First-principles data

rhombohedral KNbO3 was studied in LAK, where its c33 equals 209.6 GPa, its c44 equals 29.24 GPa, its ν_VRH equals 0.343, its longitudinal sound velocity vl (polycrystalline) equals 6.107 km/s, its isotropic aggregate VS equals 2.983 km/s and its ΘD (elastic) equals 420.0 K.
Ru4SiP (space group P4mm, #99) was studied in r2SCAN meta-GGA (remark: the magnetic order is undecided), where its net spin moment equals 0.00 Bohr magnetons per atom.
CaZrTeO6 (space group P312) was studied in r2SCAN meta-GGA, where its ΔHf equals -2.51 eV atom⁻¹.
Within r2SCAN+rVV10, RbInTe2 (space group I4/mcm) is found to have a lowest optical phonon frequency ω_opt(Γ) of 49 1/cm and a top of the phonon spectrum at Γ with the LO–TO correction applied of 188 1/cm.
Experimentally, BeF2 (amorphous, glass) has a density of 1.99 g/cm³. Experimentally, BeF2 (β-cristobalite, Fd-3m) has a cohesive energy of 359.4 kcal/mol. Within DFT (PBE), quartz-type BeF2 (space group P3_121, #152) is found to have a mass density of 2.18 g/cm3, an energy relative to competing phases of -1922 meV atom⁻¹ and a crystal binding energy relative to isolated atoms of 5.27 eV atom⁻¹.
IrCuAl2 (space group P4/mmm) was studied in r2SCAN meta-GGA, where its unit cell dimension a equals 2.965 Å, its lattice parameter c equals 5.990 Å, its mass density equals 9.764 g/cm3 and its average distance from each atom to its closest neighbor equals 2.569 Å.
Within WC, white tin (Sn) (biaxial ε∥ = +1.6%, (001) plane) is found to have a DOS within ~0.2 eV of EF of 0.487 states/eV per atom, a Fermi velocity averaged over the Fermi surface of 12.93 10⁵ m/s, a Drude plasma energy ħω_p averaged over directions of 9.098 eV, a Drude plasma frequency for light polarized in the basal plane of 9.396 eV, a Drude plasma frequency for light polarized along c of 8.469 eV and an orientation-averaged ρλ product of 8.303 10⁻¹⁶ Ω m².
W4Si8N16Se3 (space group P1, #1) was studied in r2SCAN+rVV10, where its energy relative to competing phases equals 23 meV atom⁻¹.
Within rVV10, a 2D sheet of GaAsP2Se6 (space group R3, #146) (1-layer slab) is found to have a cleaving energy of 0.32 J/m².
Within PBE+D3(BJ), a 2D sheet of VSSe (space group P3m1, #156) (1-layer slab) (remark: doubtful) is found to have a cleaving energy of 0.65 J/m².
Within HSE06 hybrid DFT, CH2N2 (space group P2_1, #4) is found to have a calculated Eg^dir of 3.85 eV.
Nb2RuCu (space group I4/mmm, #139) was studied in r2SCAN meta-GGA, where its c13 equals 177.7 GPa, its c33 equals 316.8 GPa, its c44 equals 100.4 GPa, its Drude plasma energy ħω_p averaged over directions equals 5.674 eV, its Drude plasma frequency for light polarized in the basal plane equals 5.816 eV and its Drude plasma frequency for light polarized along c equals 5.379 eV.
Within r2SCAN meta-GGA, Mo2CuAl5 (space group P-4m2, #115) is found to have a net spin moment of 0.00 Bohr magnetons per atom.
ZnGa4P4S (space group Imm2) was studied in r2SCAN meta-GGA, where its mass density equals 4.12 g/cm3, its energy relative to competing phases equals 26 meV atom⁻¹ and its crystal binding energy relative to isolated atoms equals 3.52 eV atom⁻¹.
As measured, PdTe (NiAs type, P63/mmc) has a band gap of 0 eV (a metal, no gap). Within r2SCAN+rVV10, PdTe (space group R3m, #160) is found to have a calculated bandgap of 0.00 eV.
In experiments on PbSe (Fm-3m), the volume is 28.71 Å³/atom (diffraction). Within DFT (PBE), B1 PbSe is found to have a V/N of 30.0 Å³/atom.
Within r2SCAN+U, Co2(AsO4)F (space group I41/amd) is found to have a V/N of 12.3 Å³/atom.
Tl2Cr9MoS16 (space group P-1) was studied in r2SCAN meta-GGA, where its mass density equals 4.67 g/cm3, its energy relative to competing phases equals 24 meV atom⁻¹ and its crystal binding energy relative to isolated atoms equals 4.14 eV atom⁻¹.
In the lab, Pb2GeS4 (α, monoclinic, P21/c) shows a band gap of 2.29 eV. Within HSE06 hybrid DFT, Pb2GeS4 (space group C2/c, #15) is found to have a calculated Eg^dir of 1.36 eV.
Within r2SCAN+D4, 1T-GeI2 is found to have an exfoliation energy of 10.0 meV/Å^2.
In experiments on MgZn3Te4 (alloy, F-43m), the band gap is 2.4 eV (UV-vis-NIR transmittance). MgZn3Te4 (space group I-42m, #121) was studied in an optimally tuned hybrid with spin-orbit coupling, where its calculated bandgap equals 2.67 eV.
Within r2SCAN meta-GGA, MgMnNiGa (space group F-43m, #216) is found to have a V/N of 14.0 Å³/atom.
Within DFT (PBEsol), SnSiO4 (space group I-4) (on the lattice of GeSiO4) is found to have an average distance from each atom to its closest neighbor of 1.684 Å and an average Sn-site bond length (4 nearest neighbors) of 1.942 Å.
Measurements on unstrained SnS2 (CdI2 type (C6), P-3m1) find a smallest direct gap of 2.88 eV (direct transition, optical absorption). 2H-SnS2 (space group P-3m1, #164) (biaxial ε∥ = +1%, (0001) plane) was studied in r2SCAN0, where its calculated direct band gap equals 3.265 eV.
Within PET-OMAD-S (machine-learned potential), A15 V3Si (space group Pm-3n) is found to have a wavenumber of the lowest-lying optical phonon at the Brillouin zone centre (negative if imaginary) of 188.2 1/cm.
30-nm-thick Ba-doped Al6Ga16In14N36 was studied in HSE06 multiphonon and radiative capture coefficients in Shockley-Read-Hall statistics, where its log10 of the SRH recombination lifetime equals -8.15 s.
Within r2SCAN meta-GGA, Sr2SnSiO6 (space group Fm-3m, #225) is found to have a net spin moment of 0.00 Bohr magnetons per atom.
In the lab, Ag2ZnSiS4 (Pc) shows a density of 4.366 g/cm³ (monoclinic, calculated from X-ray cell). Within r2SCAN meta-GGA, Ag2ZnSiS4 (space group Pc) is found to have a mass density of 4.36 g/cm3 and an energy relative to competing phases of -16 meV atom⁻¹.
Within HSE06 hybrid DFT, HfSnO4 (space group I41/amd) is found to have a calculated bandgap of 4.12 eV.
rock-salt CaSe (space group Fm-3m) (+1.5% uniaxial strain along [001]) was studied in GLLB-SC (remark: doubtful), where its effective mass of electrons equals 0.40 m0.
Within r2SCAN meta-GGA, MoNiSi (space group P-62m) is found to have a mass density of 8.05 g/cm3, a crystal binding energy relative to isolated atoms of 5.44 eV atom⁻¹ and a density of states at the Fermi level of 0.85 per eV per atom.
SrLaCuO4 (space group I4mm, #107) (spin polarisation off) was studied in r2SCAN meta-GGA, where its mass density equals 6.41 g/cm3, its crystal binding energy relative to isolated atoms equals 5.47 eV atom⁻¹ and its density of states at the Fermi level equals 0.252 per eV per atom.